DFT results

r²SCANh, of the electrons alone, at long wavelengths run on NbTaBaO6 (space group P-1) finished: birefringence Δn = 0.255, RI = 1.914
r²SCAN, of the electrons alone, at long wavelengths run on cubic BAs (space group F-43m) finished: birefringence Δn = 0.000, RI = 3.053; vs expt.: refractive index = 3.29 (at 657 nm, Fabry-Perot interference)